Calculated properties

compound; space group; case; method; remark; result; measured
ordered HfTa₀.₅Nb₀.₅Ge; Immm, no. 71; -; hybrid DFT (HSE06); -; bulk modulus K 166 GPa; -
LaSc₃Ni₈; P3m1, no. 156; -; DFT (r2SCAN); -; "L* 82; a* (CIELAB colour) -2; colour coordinate b* 2; CIELAB chroma C* 3"; -
YScIn2N4; P2/m; -; DFT (r2SCAN); -; "minimum first-shell coordination distance d_min of N 2.295 angstrom; longest N–neighbour distance in the first coordination sphere 2.390 angstrom"; -
orthorhombic SiP; Cmc21; Ge on P's site, site 4a at 0 0.0 0.64; r²SCAN+rVV10 with HSE06 band edges; -; "number of unpaired electrons in the 0 charge state 1; number of unpaired electrons in the -1 charge state 0.00"; -
Ba₂PdAgAl₆; R3̄m, no. 166; -; DFT (r2SCAN); -; formation energy per atom -0.40 eV/atom; -
FeCo₆Al₅(0 1 0) slab; Cmmm, no. 65; -; DFT (r2SCAN); -; work function φ 4.80 eV; -
Ga₂Al₃P₃N₂; R3m, no. 160; -; DFT (r2SCAN); -; formation energy per atom -0.55 eV/atom; -
Li₂CaPuCl₈; P1̄, no. 2; -; r²SCAN+U; -; "energy above the convex hull 25 meV atom⁻¹; mass per unit volume 2.93 g/cc"; -
ScZr₂AlN; P4/mmm, no. 123; -; DFT (r2SCAN); -; "elastic tensor component C11 209 GPa; elastic tensor component C12 143 GPa; elastic tensor component C13 83.1 GPa; elastic tensor component C33 228 GPa; elastic tensor component C44 79.1 GPa; elastic tensor component C66 27.4 GPa"; -
NaO₂Cl; C2/c, no. 15; -; r²SCAN+D3(BJ); -; static relative permittivity 4.4; -
Tl₅Se₂Br; I4/mcm, no. 140; -; r²SCAN+rVV10; -; "shear modulus 13.5 GPa; modulus of elasticity 34.8 GPa; Poisson's coefficient ν 0.29; mass per unit volume 8.71 g/cc; bulk modulus under hydrostatic loading 27.6 GPa; universal anisotropy 0.11"; -
VMn₁₁Ga₂Al₂; R3̄m, no. 166; -; DFT (r2SCAN); -; "shear modulus 55.3 GPa; modulus of elasticity 139 GPa; Poisson's coefficient ν 0.25; mass per unit volume 6.09 g/cc; bulk modulus under hydrostatic loading 94.3 GPa; universal anisotropy 3.2"; -
CaRh₂Ge₂; I4/mmm, no. 139; hole-type charge carriers; HSE06+SOC; -; "Seebeck coefficient α for a doping density of 1e+18/cm³ at 600 K 1 uV/K; Seebeck coefficient α for a doping density of 1e+19/cm³ at 600 K 1 uV/K; Seebeck coefficient α for a doping density of 1e+20/cm³ at 600 K 0 uV/K; Seebeck coefficient α for a doping density of 1e+21/cm³ at 600 K 0 uV/K"; -
fcc Cu(111) contact to tetragonal PdS(110); -; -; r²SCAN+rVV10 with HSE06 band edges; this method failed a lab check: a barrier's change between two metals on one substrate; "n-type Schottky barrier -0.18 eV; p-type Schottky barrier 1.07 eV"; -
CaZrTaIr₂; I4̄m2, no. 119; -; DFT (r2SCAN); -; "elastic tensor component C11 205 GPa; elastic tensor component C12 124 GPa; elastic tensor component C13 112 GPa; elastic tensor component C33 208 GPa; elastic tensor component C44 37.4 GPa; elastic tensor component C66 72.9 GPa"; -
AgPt2F11; I4/mcm; -; DFT (r2SCAN); -; "magnitude of the spin contribution to the silver magnetic moment in the presence of SOC 0.14 Bohr magnetons; magnitude of the spin contribution to the platinum magnetic moment in the presence of SOC 0.20 Bohr magnetons; total spin magnetic moment with spin-orbit coupling 1.23 μB per formula unit"; -
cotunnite HfO₂; -; point defect V_O, site 4c at 0.48 0.25 0.84; r²SCAN with HSE06 band edges; further charges may be stable; "zero-phonon line energy E_ZPL for capture of a hole by the defect with charge +1 3.63 eV; reorganization energy for hole capture by the q = +1 defect 1.07 eV; mean phonon energy Eph for capture of a hole by the +1 charge state 49 meV; lower-bound Huang-Rhys factor for capture of a hole by the defect with charge +1 21.8; ΔEb (classical, nonradiative hole capture, q = +1) 1.53 eV; Eem (radiative h⁺ capture, initial charge +1) 2.56 eV"; -
C10H10Br6CuN2; P-1; -; r²SCAN+rVV10; -; "valence band effective density of states Nv at 300 K 2.4e+20 cm^-3; splitting between the top valence band and the next same-spin band 0.00 eV; magnitude of the VBM offset between spin channels 0.06 eV"; -
Cu₄PdS₄; I4̄2m, no. 121; -; DFT (r2SCAN); -; "L* 67; a* (CIELAB colour) 23; colour coordinate b* 16; CIELAB chroma C* 28"; -
Nb₄AlC₂P; P6̄m2, no. 187; -; DFT-PBEsol; -; "frequency of the lowest Γ-point optical mode (negative values denote imaginary frequencies) 105.8 cm-1; phonon resistivity ρph perpendicular to c at T = 300 K 15.92 μΩ cm; e-ph resistivity at 300 K (I ∥ c) 59.36 μΩ cm; λe-ph 0.387; electron MFP at 300 K 7.527 nm"; -
MgCu2-type TmPt₂; -; -; AM05; -; mean atomic volume 17.8 Å^3/atom; volume 17.97 Å³/atom (diffraction)
GaAl₂(PO₄)₃; C2, no. 5; -; DFT (r2SCAN); -; energy separation ΔE to the next valence band 0.00 eV; -
Ba₂PtAu; P2₁/m, no. 11; -; DFT (r2SCAN); -; DOS at the Fermi level 0.55 per eV per atom; -
LaTiNbO₆; C2, no. 5; -; DFT (r2SCAN); signs depend on the cell's orientation; "d34 coefficient 1.9 pC/N; d36 coefficient 4.5 pC/N"; -